monoclinic HfO₂ by r2SCAN, corrected for spin-orbit coupling => calculated smallest direct gap 4.66 eV; vs expt.: smallest direct gap = 5.61 eV (monoclinic, powder, 300 K, diffuse reflectance)
SrZn2As2 (P-3m1) by HSE06 => calculated smallest direct gap 1.15 eV, calculated E_gap with SO coupling 1.04 eV
Na₃Ba₂B₆O₁₂F (P6₃/m) by HSE06 => calculated smallest direct gap 6.58 eV, calculated E_gap with SO coupling 6.44 eV
MgZnNiMnTi₄O₁₂ (P1) by HSE06 => calculated smallest direct gap 3.41 eV